DFT results

## MnNaF4 in C2/m, double counting: following, kelvin: 600
PBEsol+DMFT at 600 K, paramagnetic results
DMFT spectral gap in the paramagnetic state: 3.5 eV
maximum persistent local magnetic moment along one axis in the paramagnetic state (DMFT): 3.9 Bohr magnetons
maximum root-mean-square z component of the instantaneous local moment in DMFT: 3.98 Bohr magnetons

## ScK3Cl6 in P21/c
r2SCAN+rVV10 results
theoretical E_gap: 4.40 eV

## PdRhBa2I in P-6m2
r2SCAN+rVV10 results
crystal density: 6.28 g cm⁻³
crystal binding energy relative to isolated atoms: 4.18 eV atom⁻¹
DOS at the Fermi level: 0.21 per eV per atom

## L11 CuNi in R-3m
DFT (r2SCAN) results
remark: doubtful
density of electronic states g(E) within roughly 0.2 eV on either side of the Fermi level: 0.805 states/eV per atom
c-axis Drude plasma frequency: 4.803 eV

## HgNiF6 in R-3m
DFT (r2SCAN) results
crystal density: 6.72 g cm⁻³
formation energy with respect to competing phases: 43 meV atom⁻¹
crystal binding energy relative to isolated atoms: 2.95 eV atom⁻¹

## WB2PS3 in P-3m1
hybrid DFT (HSE06) results
theoretical minimum vertical gap between the valence and conduction bands: 1.90 eV

## SnHgCa2 in Fm-3m
DFT (PBE) results
magnetic moment: 0.00 Bohr magnetons per atom

## AlV3B2 in Pmmn
DFT (r2SCAN) results
magnetic moment: 0.00 Bohr magnetons per atom

## W4PrNa5O16 in I41/a
DFT (r2SCAN) results
E_f: -2.49 eV atom⁻¹

## ZrW in Pm-3m
r2SCAN+rVV10 results
crystal density: 12.31 g cm⁻³
crystal binding energy relative to isolated atoms: 6.87 eV atom⁻¹
DOS at the Fermi level: 1.54 per eV per atom

## CsGaSe3 in P21/c
DFT (r2SCAN) results
crystal density: 4.34 g cm⁻³
formation energy with respect to competing phases: -3 meV atom⁻¹
crystal binding energy relative to isolated atoms: 3.17 eV atom⁻¹

## layered lithium cobalt oxide
DFT (PBE) results
E_f: -1.48 eV atom⁻¹
experimental value: formation enthalpy -679.6 kJ/mol (powder, 300 K)

## SnSTe, two-dimensional (2D) nanosheet, bilayer, parallel stacking, Te over S
rev-vdW-DF2 results
density of electronic states g(E) within roughly 0.2 eV on either side of the Fermi level: 0.451 states/eV per atom
interlayer binding energy of the bilayer: 0.203 J/m^2

## B6O (boron suboxide) in R-3m, biaxially strained by -3% in the (0001) plane, cell otherwise fixed
LAK results
E_strain: 33.42 meV atom⁻¹
⟨σ∥⟩ (tension positive): -25.04 GPa

## BN (boron nitride), Al substituting for B (AlB) in a sheet, 1 of 16 replaced
GFN1-xTB (tight binding) results
theoretical maximum bandgap in the neighbourhood of the Fermi energy: 2.438 eV
theoretical E_LUMO − E_HOMO: 2.438 eV

## Ti (titanium) in P6/mmm, [11-20], [0001] shear strain component = +2.25%
GFN1-xTB (tight binding) results
E_strain: 0.612 meV atom⁻¹
τ: 0.460 GPa

## HfZrN2 in P-6m2
DFT (PBEsol) results
V/N: 11.6 Å³ per atom

## ordered Hg0.5Zn0.5S in P3m1, keeping the HgZnSe2 lattice
DFT (PBEsol) results
remark: doubtful: the gap is so narrow that the bands may be crossed or inverted
theoretical Eg^dir: 0.090 eV

## Ga2Rh3RuLi2 in Pn-3m
DFT (r2SCAN) results
crystal density: 9.10 g cm⁻³
crystal binding energy relative to isolated atoms: 4.32 eV atom⁻¹
DOS at the Fermi level: 0.74 per eV per atom

## 1T-TiSe2 in P-3m1, sheet, 2 layers
DFT-LDA results
cleaving energy: 0.31 J/m^2

## YbCaO2 in R-3m
PBE0 results
V/N: 14.2 Å³ per atom

## Be4Ni3 in R-3
DFT (r2SCAN) results
magnetic moment: 0.00 Bohr magnetons per atom

## zinc-blende ZnSe, (001) plane strained biaxially by -2%
GW (G0W0@PBE) results
theoretical E_gap: 2.40 eV
experimental value: unstrained ZnSe (F-43m): band gap 2.67 eV (300 K, direct)

## CsSbF6 (cesium hexafluoroantimonate) in Fm-3m
DFT (r2SCAN) results
magnetic moment: 0.00 Bohr magnetons per atom

## ordered Mg0.5Hg0.5Se0.5Te0.5 in R3m
PET-OMat-S (machine-learned potential) results
min. optical phonon freq. at Γ (imag. as negative): 33.87 cm-1

## TlIn3I4 in Pm
DFT (r2SCAN) results
magnetic moment: 0.00 Bohr magnetons per atom

## TaW in Pm-3m, 1 + 1 superlattice
WC results
density of electronic states g(E) within roughly 0.4 eV on either side of the Fermi level: 0.662 states/eV per atom

## P2O5 (phosphorus pentoxide) in Fdd2
hybrid DFT (HSE06) results
theoretical E_gap: 7.63 eV
experimental value: P2O5 (amorphous): optical gap 8.6 eV (UV absorption edge)

## trigonal yttrium oxysulfide
a calculation of effective masses (r2SCAN on HSE06's structure, without spin-orbit coupling) results
average effective mass of holes: 1.12 m0
electron DOS mass: 1.09 m0
electron effective mass in the lightest direction: 0.64 m0
electron effective mass in the heaviest direction: 0.86 m0
vertical energy gap from the conduction band edge to the next band up: 2.39 eV
hole DOS mass: 3.03 m0

## Cu6HfLu5Si6 in P-31m, treated as non-magnetic
DFT (r2SCAN) results
crystal density: 8.72 g cm⁻³
crystal binding energy relative to isolated atoms: 5.06 eV atom⁻¹
DOS at the Fermi level: 0.476 per eV per atom

## manganite (manganese oxyhydroxide)
r2SCAN+U results
crystal density: 4.28 g cm⁻³
experimental value: density 4.3 g/cm³ (manganite (γ))

## GaCd3Sb3 in P21/c
r2SCAN+rVV10 results
theoretical E_gap: 0.16 eV